First-principles data

[hybrid DFT (HSE06)] sodium mercury gallium sulfide (NaHg2GaS4) (space group No. 121): average volume per atom = 25 Å3/atom
[r²SCAN+U+rVV10] Cl8Ge2KV (space group No. 2): average volume per atom = 25 Å3/atom
[PBEsol+D3] Cl2Te2Zn3 (space group No. 199): average volume per atom = 23 Å3/atom
[DFT (r2SCAN)] iridarsenite (IrAs2) (space group P21/c): average volume per atom = 18 Å3/atom [experiment: volume = 17.34 Å³/atom (diffraction)]
[DFT (r2SCAN)] copper aluminum bismuth oxide (Cu2AlBiO6) (space group No. 146): average volume per atom = 11 Å3/atom
[r²SCAN+rVV10] As3BiTe4Y8 (space group No. 166): average volume per atom = 28 Å3/atom
[DFT (r2SCAN)] LiTaO3 (space group P213): average volume per atom = 11 Å3/atom [experiment: LiTaO3 (R3c): volume = 10.57 Å³/atom (293 K, diffraction)]
[DFT (r2SCAN)] NaScZr2B5 (space group P-3m1): average volume per atom = 13 Å3/atom
[SG4] intermetallic SrPdAg4 (space group No. 187): average volume per atom = 20 Å3/atom
[LAK] Pb6S2SeTe3 (space group No. 12), (001) biaxial strain, ε = +1.5%: average volume per atom = 34 Å3/atom
[TM] Ni2CuZn4 (space group I4/mmm): average volume per atom = 13 Å3/atom
[DFT (r2SCAN)] gadolinium chromium carbide (Gd2Cr2C3) (space group No. 12): average volume per atom = 14 Å3/atom
[r²SCAN+rVV10] C17H18N2O (space group No. 2): average volume per atom = 9 Å3/atom
[DFT (r2SCAN)] Sc2Co3Ga (space group P63/mmc): average volume per atom = 15 Å3/atom
[r²SCAN+rVV10] Sc5Te2 (space group C2/m): average volume per atom = 23 Å3/atom
[N12] intermetallic Zr4Mo3 (space group No. 139): average volume per atom = 19 Å3/atom
[DFT (r2SCAN)] La2Au4InSi3 (space group P-4m2): average volume per atom = 21 Å3/atom
[r²SCAN+rVV10] C21H36O8 (space group No. 1): average volume per atom = 8 Å3/atom
[r²SCAN+rVV10] Br5CaClPb2 (space group No. 8): average volume per atom = 32 Å3/atom
[DFT (r2SCAN)] iron cobalt aluminum carbide (FeCo2AlC) (space group No. 123), (100) biaxial strain, ε = -2%: average volume per atom = 10 Å3/atom
[r²SCAN+rVV10] NdOSbZn (space group No. 129): average volume per atom = 20 Å3/atom
[DFT (r2SCAN)] iron nickel gallium nitride (FeNi2GaN) (space group No. 123): average volume per atom = 11 Å3/atom
[DFT (r2SCAN)] yttrium scandium phosphide (Y5ScP6) (space group No. 12): average volume per atom = 22 Å3/atom
[DFT (r2SCAN)] Cd2SeTe (space group R3m), -1% uniaxial strain along [0001]: average volume per atom = 32 Å3/atom